[r²SCAN] K2PbSe2O8 (R-3m): cell volume per atom = 15.3 Å3/atom
[r²SCAN] Mn3ZnO4 (P-43m, no. 215) (remark: not the ground state): cell volume per atom = 13.0 Å3/atom
[r²SCAN] Sr6Ge5N2 (Pmmn): cell volume per atom = 25.4 Å3/atom
[GGA-PBEsol] BaSr3Mg2As3P (Cm, no. 8): cell volume per atom = 28.5 Å3/atom
[r2SCAN+U] Ce2Th3O9 (I-4m2, no. 119): cell volume per atom = 15.8 Å3/atom
[r2SCAN+D3(BJ)] XeF4 (xenon tetrafluoride) (I4/m, no. 87): cell volume per atom = 15.6 Å3/atom
[r²SCAN] TiAu2 (I4/mmm): cell volume per atom = 16.9 Å3/atom; vs experimental value: volume = 16.74 Å³/atom (diffraction)
[r²SCAN] Y4ZrAg5 (P4/mmm, no. 123): cell volume per atom = 23.1 Å3/atom
[r2SCAN+rVV10] Ca(HSeO4)2·H2O (P21/c, no. 14): cell volume per atom = 10.8 Å3/atom
[PET-OMat-S (machine-learned potential)] Ni5Ag3 (Cmmm, no. 65): cell volume per atom = 13.3 Å3/atom
[WC] LiAlI4 (I-4), -0.5% biaxial strain in the (100) plane: cell volume per atom = 39.7 Å3/atom
[WC] K3Ta2BiO9 (P-3m1, no. 164), biaxially strained by +2.25% in the (0001) plane: cell volume per atom = 13.8 Å3/atom
[r2SCAN+U] Mn3Fe2Ge3O12 garnet: cell volume per atom = 11.1 Å3/atom; vs experimental value: volume = 11.04 Å³/atom (diffraction)
[rev-vdW-DF2] TaSe2 (tantalum diselenide) (R-3m, no. 166): cell volume per atom = 22.3 Å3/atom; vs experimental value: TaSe2 (P63/mmc): volume = 21.75 Å³/atom (diffraction)
[r²SCAN] Nb2CrFe (P4/mmm, no. 123): cell volume per atom = 14.7 Å3/atom
[HSEsol] Tl2SeBr2Cl4 (I4/m, no. 87): cell volume per atom = 27.6 Å3/atom
[PET-OMat-S (machine-learned potential)] HfPd6Ag (Cmmm, no. 65), P4/mmm configuration: cell volume per atom = 16.1 Å3/atom
[MACE-MPA-0 (machine-learned potential)] TiFe3CoAu (R3m): cell volume per atom = 13.2 Å3/atom
[r²SCAN] SrPd2Si (Cmcm, no. 63): cell volume per atom = 20.7 Å3/atom
[r²SCAN] β-zirconium monosilicide: cell volume per atom = 17.6 Å3/atom; vs experimental value: volume = 17.49 Å³/atom (diffraction)
[N12] Sr2SnTe3Se (Ama2, no. 40): cell volume per atom = 35.2 Å3/atom
[r2SCAN+U] CeCr(PO4)2 (P-3, no. 147): cell volume per atom = 11.8 Å3/atom
[r2SCAN+D3(BJ)] C9H7As3 (P-1, no. 2), at 1 GPa: cell volume per atom = 12.4 Å3/atom
[SevenNet-l3i5 (machine-learned potential)] In3P2As (Immm, no. 71): cell volume per atom = 22.2 Å3/atom
[SevenNet-l3i5 (machine-learned potential)] monoclinic ferric arsenate (remark: not the ground state): cell volume per atom = 13.2 Å3/atom; vs experimental value: volume = 12.36 Å³/atom (diffraction)
[r2SCAN+U] CsFeP4O12 (P21, no. 4): cell volume per atom = 14.4 Å3/atom
[r2SCAN+rVV10] GeTeSe4 (P21/m, no. 11): cell volume per atom = 27.2 Å3/atom
[r²SCAN] Li3TbY2S6 (C2/m): cell volume per atom = 20.5 Å3/atom
[r²SCAN] Sr4Hf3TiO12 (P-1): cell volume per atom = 13.2 Å3/atom
[HSE06+D3(BJ)] TiMoSSe3 (P3m1, no. 156), biaxially strained by -0.8% in the (0001) plane: cell volume per atom = 18.8 Å3/atom
[GGA-PBEsol] FeCo3 (P-3m1, no. 164): cell volume per atom = 10.2 Å3/atom
[r²SCAN] Hf2GeSiO8 (I-4, no. 82): cell volume per atom = 10.0 Å3/atom